HSE06 with spin–orbit coupling predicts that hole transport in AgTlS (No. 62) has a highest power factor over relaxation time (with a coefficient of at least 100 microvolt per K, 300 K) of 6.2 ×10¹⁰ W/(m K² s) and a highest power factor over relaxation time (with a coefficient of at least 100 microvolt per K, 600 K) of 24 ×10¹⁰ W/(m K² s).
DFT (r2SCAN) predicts that C14 Laves phase Pb$_{2}$K has an interband ε2 (3 eV) of 7.6 and an interband ε2 (5 eV) of 3.9.
hybrid DFT (HSE06) predicts that BiAg$_{2}$KCl$_{6}$ (No. 146) has a calculated band gap of 4.0 eV.
DFT (r2SCAN) gives Na$_{4}$LuC$_{3}$O$_{9}$F (No. 9) an electron density of states mass of 0.71 m_e, an effective density of conduction states at 300 K of 1.5e+19 per cm³, a distance to the next conduction band of 0.27 eV, a hole density of states mass of 26 m_e, an effective density of valence states at 300 K of 3.3e+21 per cm³ and a distance to the next valence band of 0.00 eV.
r2SCAN+rVV10 gives C$_{14}$H$_{11}$GdN$_{2}$O$_{11}$ (No. 2) an elastic constant (C24) of 4.9 GPa, an elastic constant (C25) of -9.1 GPa, an elastic constant (C26) of -5.2 GPa, an elastic constant (C34) of 2.4 GPa, an elastic constant (C35) of -6.2 GPa and an elastic constant (C36) of -3.2 GPa.
r2SCAN+rVV10 predicts that NpAgCsSe$_{3}$ (No. 63) has an energy above hull of 0.0 meV/atom, a cohesive energy of 4.18 eV/atom, a density of 6.63 g/cm³ and a formation energy with spin-orbit coupling of -1.342 eV/atom.
r2SCAN+rVV10 gives a (301)-oriented Pt$_{8}$U surface (No. 139) a work function of 5.0 eV.
DFT (r2SCAN) predicts that Au$_{2}$Nb$_{2}$Ta (No. 139) has an electrons per atom (filled shells, Ta 5d) of 4.0, a band centre from the Fermi level (filled shells, Ta 5d) of -1.84 eV, an electrons per atom (filled shells, Nb 4d) of 4.3, a band centre from the Fermi level (filled shells, Nb 4d) of -2.20 eV, an electrons per atom (filled shells, Au 5d) of 9.6 and a band centre from the Fermi level (filled shells, Au 5d) of -5.18 eV.
TM predicts that BiCo$_{4}$Mn$_{4}$Sb$_{3}$ (No. 215) has a net moment of 1.0 μB per atom.
r2SCAN+rVV10 predicts that BaLa4Te5 (C2/m) has a unscreened plasma energy of free electrons of 3.45 eV, a least unscreened plasma energy over polarisations of 2.80 eV, a lowest plasmon of 11.53 eV, a sunlight absorbed by an opaque piece of 58 %, a daylight through a 10 nm film of 77 % and a width of hyperbolic range of 0.00 eV.
DFT (r2SCAN) gives Ti2VCoIr2Al2 (P-4m2) a magnetisation of 0.42 T and a spin polarisation at Fermi level of 100 %.
r2SCAN+rVV10 predicts that P$\bar{6}$2m Pd$_{2}$Si(11$\bar{2}$1)/P6$_{3}$mc AlN(11$\bar{2}$0) has a shortest distance across of 1.76 Å and an interface dipole of 0.92 eV.
DFT (r2SCAN) gives BaPa2N4 (Fd-3m) a calculated least direct gap of 2.65 eV and a calculated band gap with spin-orbit coupling of 2.32 eV.
DFT (r2SCAN) gives WFe$_{2}$O$_{6}$ (No. 160) a gain of a non-collinear order over the lowest collinear one of 12.3 meV per magnetic atom, a gain of a non-collinear order with the crystal held of 22.7 meV per magnetic atom, a gain of a non-coplanar order over the lowest flat or collinear one of 0.0 meV per magnetic atom, a gain of the lowest order found, collinear or not, over the try's own of 12.4 meV per magnetic atom, an angle between the nearest spins that lie on no one line of 120 ° and a net moment per magnetic atom with spins free to turn of 0.00 μB.
WC predicts that a (101)-oriented Sn$_{3}$La$_{6}$O$_{2}$ surface (No. 139) (slab thickness = 4.8 Å) has a density of states within about 0.2 eV of the Fermi level of 1.250 states/eV per atom.
MACE-MPA-0 (machine-learned potential) gives NbRh3 (Pm-3m) a lowest optical phonon at the zone centre (negative if imaginary) of 122.8 cm⁻¹.
DFT (PBEsol) gives the neutral $\mathrm{N_{i}}$ defect in Al$_{5}$NiRu$_{5}$Nb (No. 119) (24-atom cell, μ$_{i}$ = μ$_{i}$(pure element)) a defect formation energy of 1.2 eV.
DFT (r2SCAN) gives IrSr$_{2}$N$_{2}$ (No. 139) a bulk modulus of 77 GPa.
PET-OMat-S (machine-learned potential) gives Ni$_{5}$Co$_{2}$Ru$_{5}$ (No. 12) a volume of 12 Å³ per atom.
DFT (r2SCAN) gives Tl2CeUO6 (Fm-3m) a mean Bader basin volume (Tl) of 25.5 Å³, a mean Bader basin volume (Ce) of 15.6 Å³, a mean Bader basin volume (U) of 13.9 Å³ and a mean Bader basin volume (O) of 14.0 Å³.
HSE06 with spin–orbit coupling gives In2HfS3 (P21/m) a undoped conductivity over relaxation time (best conducting, 300 K) of 0.58 ×10¹⁸ per Ω m s, a undoped conductivity over relaxation time (best conducting, 600 K) of 3.8 ×10¹⁸ per Ω m s, a undoped conductivity over relaxation time (best conducting, 900 K) of 8.7 ×10¹⁸ per Ω m s, a undoped conductivity over relaxation time (second, 300 K) of 0.39 ×10¹⁸ per Ω m s, a undoped conductivity over relaxation time (second, 600 K) of 2.7 ×10¹⁸ per Ω m s and a undoped conductivity over relaxation time (second, 900 K) of 6.5 ×10¹⁸ per Ω m s.
DFT (r2SCAN) gives Ca8PdAu2 (C2/m) a shear modulus of 9.5 GPa, a Young's modulus of 25.6 GPa, a Poisson ratio of 0.35, a density of 3.60 g/cm³, a hydrostatic bulk modulus of 27.9 GPa and a universal anisotropy index of 2.4.
r2SCAN with spin–orbit coupling predicts that RhFeS$_{4}$ (No. 14) has a spin magnetisation of 0.12 T.
DFT (r2SCAN) predicts that RhRuSrP$_{2}$ (No. 119) (remark: metallic, and in good metals electrons carry most of the heat) has an electronic thermal conductivity by Wiedemann Franz at 300 K of 25 W/(m K), a bulk over shear modulus of 2.10, a longitudinal sound speed of 5.08 km/s, a transverse sound speed of 2.74 km/s, a mean sound speed of 3.06 km/s, a Debye temperature of 344 K and a minimum lattice thermal conductivity of 0.84 W/(m K).
r2SCAN+U+rVV10 predicts that Mn$_{3}$CdCl$_{8}$ (No. 166) has an electrons per atom (filled shells, Cd 4d) of 10, a band centre from the valence band top (filled shells, Cd 4d) of -7.25 eV, an electrons per atom (filled shells, Mn 3d) of 5.2, a band centre from the valence band top (filled shells, Mn 3d) of -2.75 eV, an electrons per atom (filled shells, Cl 3p) of 5.6 and a band centre from the valence band top (filled shells, Cl 3p) of -2.45 eV.
optB88-vdW predicts that Cu$_{2}$YLaS$_{4}$ (No. 164) (-0.75% equibiaxial strain in (11$\bar{2}$0)) has an energy relative to the unstrained cell of 1.042 meV/atom and a mean in-plane stress, positive in tension of -0.792 GPa.
DFT (r2SCAN) gives ZnPd$_{3}$Sr$_{2}$Ge$_{4}$ (No. 115) an interband ε2 (0.5 eV) of 61, an interband ε2 (0.75 eV) of 39, an interband ε2 (1 eV) of 26, an interband ε2 (1.25 eV) of 20, an interband ε2 (1.5 eV) of 19 and an interband ε2 (2 eV) of 10.
r2SCAN+rVV10 gives P6$_{3}$/mmc Cr$_{2}$AlC(0001)/R$\bar{3}$m Sb(0001) a work of separation of 2.03 J/m², a shortest distance across of 2.56 Å and a contact potential of 0.43 eV.
DFT (r2SCAN) predicts that InAu$_{2}$Ba$_{3}$ (No. 123) has a permittivity at 633 nm (ε1) of -4.3 and a permittivity at 633 nm (ε2) of 8.6.
PBEsol, harmonic, on the crystal relaxed again in that gives calomel (HgCl) (remark: without LO-TO splitting) a top optical phonon of 270 cm⁻¹. When it is measured, the highest zone-centre phonon is 270 cm⁻¹ (A1g symmetric Hg-Cl stretch, Raman).
DFT (r2SCAN) gives PdCu3 (P4/nmm) a volume of 12 Å³ per atom. When PdCu3 (P4/mmm) is measured, the volume is 12.50 Å³/atom (diffraction).
r2SCAN with spin–orbit coupling gives RhCrCl$_{6}$ (No. 5) a magnetic anisotropy constant of 0.013 MJ/m³, a magnetic anisotropy energy of 0.014 meV per magnetic atom and a spin magnetisation of 0.20 T.